Q: What does HSE06 give for Ag2Se [No. 62]?
A: The calculated min. direct gap is 0.36 eV, the bandgap calculated with spin–orbit coupling (SOC) is 0.26 eV and the calculated lowest direct bandgap including spin-orbit interaction is 0.33 eV.
Experiment gives Ag2Se (P212121) a band gap of 0.2 eV (polycrystal) and a band gap of 0.07 eV (approximate).

Task: estimate the r²SCAN+U result for NaPuVCl6 [P-31c].
Answer: net magnetic moment μ 0.0 μB per atom

Q: What does r2SCAN give for BaCa2Ga4 [Immm]?
A: The plasma frequency is 2.96 eV, the root-mean-square Fermi velocity is 3.88 ×10⁵ m/s, the ρ0 × λ is 23.1 ×10⁻¹⁶ Ω m², the minimum plasma energy ħω_p is 2.49 eV, the highest plasma frequency ωp in any direction is 3.58 eV and the figure of merit ρλ along the optimal transport axis is 15.9 ×10⁻¹⁶ Ω m².

Task: estimate the r2SCAN result for Np4CdO12 [No. 2].
Answer: hole effective mass at 8° from [111] 9.6 m₀, hole effective mass at 12° from [11−1] 15 m₀ and hole effective mass at 13° from [1−10] 37 m₀